DFT results

According to HSE06, gallium borate in P6322, No. 182 has a magnetization M of 0.0 μB per atom. According to r²SCAN, BPd2Pt in Pmmn, No. 59 has a reflectivity at 450 nm of 52 %, a reflectivity at 550 nm of 59 %, a reflectivity at 633 nm of 63 % and a reflectivity at 650 nm of 64 %. At the r²SCAN level, BaMg2Sn2 in I4/mmm, No. 139 shows a CIELAB lightness L* of 77, an a* coordinate in CIELAB color space of -1, a yellowness (b*) of 3 and a chroma C* of 3. According to PET-OMat-S (machine-learned potential), RuSiTi in I4mm, No. 107 has an atomic volume of 14 Å3/atom. In experiments on RuSiTi (Ima2), the volume is 14.16 Å³/atom (diffraction). At the GGA-PBEsol level, MoZr3 in Cmmm, No. 65 (same cell size and shape as Ta3Mo) shows a density of states N(E) averaged over approximately E_F ± 0.2 eV of 1.074 states/eV per atom. According to r²SCAN, HoO8RbSe2 in P-3, No. 147 has an average Bader volume per Rb atom of 27.7 Å^3, an average Bader volume per Ho atom of 13.2 Å^3, an average Bader volume per Se atom of 8.5 Å^3 and an average Bader volume per O atom of 18.3 Å^3. According to r²SCAN, Pd21Ge8 in I41/a (at 300 K) has a force from third-order IFCs as % of that from second-order IFCs at classical thermal displacements of 21, a percentage contribution of four-phonon processes to the scattering of heat-carrying phonons of 17 and a wave-like tunneling share of κ_L in percent of 65. According to rVV10, C15 CePt2 has a lattice constant a of 7.848 angstrom. When CePt2 (Fd-3m) is measured, a = 7.73 Å (polycrystal, X-ray diffraction). According to r²SCAN, monoclinic ZrO2 in P21/c (at 300 K) has a force from third-order IFCs as % of that from second-order IFCs at classical thermal displacements of 12, a percentage contribution of four-phonon processes to the scattering of heat-carrying phonons of 5 and a wave-like tunneling share of κ_L in percent of 4. At the HSE06 level, Ag2BaC2O6 in P-3, No. 147 shows a calculated monolayer energy gap of 4.37 eV. At the PBEsol+DMFT level, B19 AuTi martensite (P = 2.5 GPa) shows a long-time d-shell moment in the paramagnet (maximum over sites) of 0.480 μB, a largest instantaneous d-electron local moment of 1.721 μB and a quasi-particle mass in units of the bare band mass of 1.510. According to r2SCAN shifted to the HSE06 gap, CsNbO8P2 in C2/m, No. 12 has a refractive index n (λ → ∞) of 1.73, a high-frequency relative permittivity of 2.98, a n(589 nm) of 1.77, a birefringence Δn at long wavelengths of 0.033, a Δn at 589 nm of 0.042 and an Abbe number V_d of 24. At the r²SCAN level, GeSi2V5 in I4/mcm, No. 140 shows a number of electrons in occupied 3d states per V atom of 4.0, an occupied V 3d band center relative to the Fermi level of -2.07 eV, a number of electrons in occupied 4s states per Ge atom of 1.4, an occupied Ge 4s band center relative to the Fermi level of -9.78 eV, a number of electrons in occupied 4p states per Ge atom of 3.2 and an occupied Ge 4p band center relative to the Fermi level of -3.76 eV. At the r2SCAN+rVV10 level, Im-3m Mo(110) on R3m InSe(0001) (remark: this method failed a lab check: work of separation) shows a work of interfacial separation of 1.58 J/m². According to vdW-DF3-opt1, Mo4S7Te in R3m has an atomic volume of 19 Å3/atom. At the r2SCAN+rVV10 with HSE06 band edges level, Pnma YCuS2(100) on P-3m1 HfSe2(0001) shows a valence band offset of YCuS2 with respect to HfSe2 of -0.181 eV and a conduction band offset of YCuS2 with respect to HfSe2 of 1.47 eV.